First-principles data

With DFT-PBEsol, we obtain for rhombohedral Tl₂SrBaI₆ [R3] (+4.5% uniaxial strain along [0001]) a mean atomic volume of 48.0 Å^3/atom.
Calculations on cubic H [Pa-3] with PBEsol+D3 (remark: doubtful: the pseudopotential, basis or grid may have caused an error) yield a mean atomic volume of 8.3 Å^3/atom.
Calculations on orthorhombic EuK₄Si₃O₉ [Ama2] with DFT-r2SCAN yield a mean atomic volume of 15.3 Å^3/atom.
Calculations on CaCu2S2 [P-3m1] with DFT-r2SCAN yield a mean atomic volume of 17.1 Å^3/atom.
With DFT-r2SCAN, we obtain for rhombohedral RuZr₃S₆ [R-3] a mean atomic volume of 19.5 Å^3/atom.
Calculations on monoclinic Hg₂Ag₂GeO₅ [C2] with r2SCAN+rVV10 yield a mean atomic volume of 15.2 Å^3/atom.
Calculations on tetragonal Sn₂AgCa₂ [P4/mbm] with DFT-r2SCAN yield a mean atomic volume of 27.3 Å^3/atom.
Calculations on orthorhombic ZnAu₂Sr₂Si₅ [Amm2] (-0.5% uniaxial strain along [100]) with mBEEF yield a mean atomic volume of 19.5 Å^3/atom.
Calculations on orthorhombic Sr₇GeN₆ [Pbcn] with DFT-r2SCAN yield a mean atomic volume of 18.7 Å^3/atom. Experimentally, it has a volume of 18.76 Å³/atom (293 K, diffraction).
With PET-OMat-S (machine-learned potential), we obtain for monoclinic In₂Cu₂Pb₃ [P2/m] a mean atomic volume of 25.0 Å^3/atom.
Calculations on cubic Ba₄NaSb₃O₁₂ [Im-3m] with r2SCAN+rVV10 yield a mean atomic volume of 14.1 Å^3/atom. Experiment gives it a volume of 14.18 Å³/atom (298 K, diffraction).
With DFT-PBEsol, we obtain for MgTi4Ag2Zn [R-3m] a mean atomic volume of 16.8 Å^3/atom.
With DFT-r2SCAN, we obtain for Ta2Rh2In [I4/mmm] a mean atomic volume of 16.9 Å^3/atom.
Calculations on tetragonal Al₂ZnCuAu₂Ti₂ [P-4m2] with DFT-PBEsol yield a mean atomic volume of 15.2 Å^3/atom.
With r2SCAN+rVV10, we obtain for cubic TlFr₂SbI₆ [Fm-3m] a mean atomic volume of 48.1 Å^3/atom.
With r2SCAN+U, we obtain for triclinic Pu₃NiTl₂O₁₂ [P-1] a mean atomic volume of 17.0 Å^3/atom.
Calculations on rhombohedral TlSbSe₂ [R-3m] with r2SCAN+rVV10 yield a mean atomic volume of 28.2 Å^3/atom. In the lab, TlSbSe2 (Cmmm) shows a volume of 28.21 Å³/atom (diffraction).
Calculations on tetragonal ZnMgGeSe₄ [I-4] with DFT-PBEsol yield a mean atomic volume of 24.3 Å^3/atom.
Calculations on tetragonal In₂PtNiBa [P4/nmm] with DFT-r2SCAN yield a mean atomic volume of 23.5 Å^3/atom.
Calculations on rhombohedral PtNi [R-3m] with DFT-r2SCAN yield a mean atomic volume of 13.4 Å^3/atom.
With DFT-PBEsol, we obtain for cubic Pt₃NiSi₈ [Pm-3m] (+1.2% biaxial strain in the (110) plane) a mean atomic volume of 15.4 Å^3/atom.
With SevenNet-0 (machine-learned potential), we obtain for cubic CdScLaMg [F-43m] (-1% uniaxial strain along [100]) a mean atomic volume of 26.5 Å^3/atom.
Calculations on tetragonal Sn₅Mn₉Nb₄TaZr [I-4] with DFT-r2SCAN yield a mean atomic volume of 17.0 Å^3/atom.
Calculations on MgBr2·H2O [Pnma] with r2SCAN+rVV10 yield a mean atomic volume of 17.2 Å^3/atom.
Calculations on rhombohedral WTaZr₂C₄ [R-3m] with DFT-r2SCAN yield a mean atomic volume of 11.7 Å^3/atom.
Calculations on tetragonal Bi₂Ni₂CeLa [P-4m2] with DFT-PBEsol yield a mean atomic volume of 23.6 Å^3/atom.
With r2SCAN+D3(BJ)-ATM, we obtain for monoclinic C₆Cl₆ [P2₁/c] a mean atomic volume of 18.8 Å^3/atom.
Calculations on tetragonal CoNbTiSi₂ [I-4m2] (at 2.5 GPa) with DFT-PBEsol yield a mean atomic volume of 14.7 Å^3/atom.
Calculations on t-ZrO₂ with PET-OMat-S (machine-learned potential) yield a mean atomic volume of 11.6 Å^3/atom. Experiment gives ZrO2 (P42/nmc) a volume of 11.16 Å³/atom (diffraction).
Calculations on cubic IrRbCs₂Cl₆ [Fm-3m] with vdW-DF-cx yield a mean atomic volume of 30.1 Å^3/atom.
Calculations on Ga4BNP4 [Cm] with DFT-r2SCAN yield a mean atomic volume of 16.4 Å^3/atom.
Calculations on K2NiF4-type ZrBa₂S₄ with RPBE yield a mean atomic volume of 29.1 Å^3/atom.